Computed values

Ba3NiN2O (P4/mmm), S substituting for N, 1 in 8; B3LYP (remark: doubtful); maximum local spin moment 1.128 μB
CoBa2I6 (C2/m, no. 12); HSE; maximum local spin moment 2.688 μB
Cs2RbMnO4 (Imm2, no. 44), moments aligned ↑↑↓; PBEsol+U; maximum local spin moment 1.918 μB; energy difference ΔE with respect to the FM-initialised solution 0.737 meV per Mn atom
AgCoCl3 (Cmc2_1, no. 36), nanosheet, 2L; HISS (remark: not the ground state); maximum local spin moment 2.691 μB
MnSe (manganese(II) selenide) (P-3m1, no. 164), (0001) in-plane biaxial strain of -2%; LDA+U; maximum local spin moment 4.276 μB
UPd2Si2 (I4/mmm, no. 139), (001) in-plane biaxial strain of +2.4%; HSE (remark: doubtful: the result may have an error that comes from the set-up or the analysis); maximum local spin moment 2.481 μB; vs measured: unstrained UPd2Si2 (I4/mmm): ordered moment = 1.96 μB (powder, for U, 4.2 K, neutron diffraction)
Li3NpO4 (Fmmm, no. 69); N12; maximum local spin moment 2.183 μB
MnCr2TeO8(010) surface (Cmmm, no. 65), 9.6 Å slab; HSE (remark: not the ground state); maximum local spin moment 2.949 μB
HNiOF (R3m, no. 160), ↑↑↓↓; AM05; maximum local spin moment 1.520 μB; ΔE with respect to the FM-start solution 17.81 meV per Ni atom
TlMnF3 (Pm-3m), +2% uniaxial strain along [001], other dimensions held; mBJ; maximum local spin moment 4.606 μB; vs measured: unstrained TlMnF3 (cubic perovskite, Pm-3m): ordered moment = 4.9 μB (for Mn, 4.2 K, neutron diffraction)
MnC18N5H16O4 (P-1, no. 2), uniaxial strain ε = +1.5% along [001]; r²SCAN; maximum local spin moment 3.641 μB
DyCuOSe (P4/nmm, no. 129), (100) in-plane biaxial strain of -0.75%; r²SCAN; maximum local spin moment 4.803 μB